Simulation summary

Within N12, the (100) surface of Rh₂Sb (Pnma, No. 62) (5.7 Å film) is found to have a theoretical band-gap energy of 0.00 eV.
ZnSr₂Sb₂ (Ibam, No. 72) was studied in r2SCAN+rVV10, where its electron effective mass along [010] equals 0.32 m₀, its electron effective mass along the a axis equals 0.71 m₀ and its effective mass of electrons along the crystallographic c axis equals 0.91 m₀.
Within r2SCAN+U, TaMnSr₂O₆ (P2₁/c, No. 14) is found to have a distance to the convex hull of 0.0 meV per atom, a calculated density of 6.71 g cm⁻³ and an energy of formation including the spin-orbit interaction of -3.092 eV atom⁻¹.
Within PET-OMAD-S (machine-learned potential), InLa₂Si₂ (C2/m, No. 12) is found to have a formation energy of -0.58 eV atom⁻¹.
Within hybrid DFT (HSE06), the (0001) surface of NiBiTeO₆ (P3̄1c, No. 163) (terminated by a half-occupied layer of Bi, with 3 O beneath, from the bulk band edges) is found to have a valence band maximum below the vacuum level of 5.73 eV.
Within DFT (r2SCAN), AlIr₂Mg (P4/mmm, No. 123) is found to have an incompressibility of 196 GPa.
Within r2SCAN + spin-orbit coupling, hole carriers in MgBa₂SbAs (Cmc2₁, No. 36) (remark: The undoped crystal's own electrons and holes change the coefficient by 10 μV/K or more up to 10¹⁸ per cm³ at 900 K, and the second set's often at heavier doping and lower temperature too. Those values hang on the gap, and on giving electrons and holes the same relaxation time. r2SCAN usually makes a gap too narrow. HSE06 gives these bands a gap of 1.24 eV) is found to have a peak thermoelectric power factor per relaxation time at 300 K of 5.0 ×10¹⁰ W/(m K² s), a peak thermoelectric power factor per relaxation time at 600 K of 14 ×10¹⁰ W/(m K² s) and a peak thermoelectric power factor per relaxation time at 900 K of 21 ×10¹⁰ W/(m K² s).
AlPtMn (P6₃/mmc, No. 194) (u: 3.0, double counting: fixed, bands: pbesol, kelvin: 600) was studied in PBEsol+DMFT at 600 K with U = 3 eV and a fixed double counting, paramagnetic, where its DMFT bandgap Eg in the PM phase equals 0.0 eV, its largest long-lived local moment along one axis in paramagnetic DMFT equals 3.51 μB and its largest instantaneous local magnetic moment along one axis from DMFT equals 3.68 μB.
Within DFT (r2SCAN), the (100) surface of CuAsSe (Pbcn) is found to have a surface formation energy of 0.35 J/m².
Ga₂Ni₄Sr (I4/mcm, No. 140) was studied in DFT (r2SCAN), where its formation energy equals -0.30 eV atom⁻¹.
SnB₄S₇ (Pmn2₁, No. 31) was studied in DFT (r2SCAN), where its Fröhlich coupling constant α for electrons equals 1.26, its electron polaron binding energy Ep equals 30 meV, its electron polaron effective mass equals 0.69 m₀, its hole–LO-phonon Fröhlich coupling αh equals 1.39, its hole polaron binding energy equals 34 meV and its polaron mass for holes equals 0.90 m₀.
BaAs₂O₆ (P6₃/mcm, No. 193) was studied in DFT (r2SCAN), where its O 2p orbital occupancy per atom equals 5.0 and its occupied O 2p band centre relative to the VBM equals -2.10 eV.
Na₂ICl (R3̄m, No. 166) was studied in r2SCAN+rVV10, where its distance to the convex hull equals 36 meV per atom, its E_coh equals 3.03 eV atom⁻¹, its calculated density equals 3.20 g cm⁻³ and its energy of formation including the spin-orbit interaction equals -1.766 eV atom⁻¹.
Within DFT (r2SCAN), Cu₉Mg₂Sr (P6₃/mmc, No. 194) is found to have a real permittivity ε′ at 633 nm of -14 and an imaginary part of the dielectric function at 633 nm of 10.
Interstitial Li in HfS2 (R-3m) was studied in r2SCAN+rVV10 with HSE06 band edges (remark: Its formation energy is below zero at every Fermi level, so either the crystal takes up this defect in bulk, or a competing phase that would limit it isn't listed), where its (+/0) charge transition level above the VBM equals 1.80 eV and its (+/0) charge transition level below the CBM equals 0.02 eV.
CaCu3Ti4O12 (Im-3) was studied in DFT (r2SCAN), where its volume per atom equals 10.1 Å^3/atom. As measured, it has a volume of 10.09 Å³/atom (diffraction).
A neutral Ca-on-Pt antisite defect (CaPt) in PtRuCaSi₂ (I4̄m2, No. 119) (25-atom cell) was studied in DFT-PBEsol, where its density of states within about 0.4 eV of the Fermi energy equals 0.479 states/eV per atom.
Within HSE06 + spin-orbit coupling, electrons in SiO2 (R-3) is found to have a S at carrier concentration 1e+18 cm⁻³ and T = 900 K of -573 μV/K, a S at carrier concentration 1e+19 cm⁻³ and T = 900 K of -376 μV/K and a S at carrier concentration 1e+20 cm⁻³ and T = 900 K of -187 μV/K.
Within DFT (r2SCAN), HfScSr₂O₆ (C2/m, No. 12) is found to have a magnetization of 0.085 T and a spin polarisation at the Fermi level of -100 %.
Within PET-OMAD-S (machine-learned potential), AgCu5 (P4/mmm) (-0.75% uniaxial strain along [110]) is found to have an E_strained − E_unstrained of 0.184 meV per atom and a uniaxial stress (tension positive) of -0.647 GPa.
Within DFT (r2SCAN), the (113) surface of CaLaPd4Si4 (P4/mmm) is found to have a surface formation energy of 1.25 J/m².
GdTl₂NaF₆ (I4/m, No. 87) was studied in DFT (r2SCAN), where its theoretical direct band gap equals 4.66 eV and its theoretical SOC-corrected band gap equals 4.41 eV.
Ti₂S₃ (P2₁/m, No. 11) was studied in DFT (r2SCAN), where its N(EF) equals 0.28 per eV per atom.
BaSrCuGe3 (Fmmm) was studied in DFT (r2SCAN), where its real permittivity ε′ at 633 nm equals 7.8 and its imaginary part of the dielectric function at 633 nm equals 15.
Within DFT-PBEsol, IrNiGe₂ (Pmc2₁, No. 26) (1 + 1 superlattice) is found to have a volume per atom of 14.3 Å^3/atom.
Within DFT (r2SCAN), a vacancy–H defect pair (V_Hf–Hᵢ) in ZrHfO₄ (Pc, No. 7) (an ordered alloy) is found to have a (−/3−) charge transition level above the VBM of 0.79 eV.
GdFe₃B₄O₁₂ (P3₁21, No. 152) was studied in r2SCAN+U, where its formation energy equals -2.49 eV atom⁻¹.
sigma-Ni2P2O7 (P21/c) (at 600 K) was studied in r2SCAN+U, where its phonon thermal conductivity in the a direction inside one 100 nm grain equals 1.9 W/(m K), its grain-interior phonon thermal conductivity parallel to b at 100 nm grain size equals 1.8 W/(m K) and its lattice contribution to the thermal conductivity along c within one grain of size 100 nm equals 1.8 W/(m K).
Within DFT (r2SCAN), Ru₃Sc₃Ge₂As (P6̄2m, No. 189) is found to have a reflectivity (450 nm) of 48 %, a reflectivity (550 nm) of 46 %, a reflectivity (633 nm) of 48 % and a reflectivity (650 nm) of 47 %.
Within r2SCAN+rVV10, melt-quenched amorphous Sn₁₅Te₈₅ (remark: a learned potential made the glass) is found to have a mass density (ρ) of 5.958 g cm⁻³, a tensile modulus of 22.0 GPa, an average number of nearest neighbors per atom of 2.67, an average bond length of 2.931 angstrom and a per-atom formation energy of 0.0302 eV atom⁻¹.
Sn₂Sr₅Te₂ (Cmce, No. 64) was studied in hybrid DFT (HSE06), where its theoretical direct band gap equals 1.33 eV, its theoretical SOC-corrected band gap equals 1.28 eV and its theoretical minimum vertical band gap in the presence of SOC equals 1.31 eV.
InAu₂Tm₂ (P4/mbm, No. 127) was studied in DFT (r2SCAN), where its average Tm Bader charge equals 1.69 e, its average Au Bader charge equals -1.55 e and its average In Bader charge equals -0.28 e.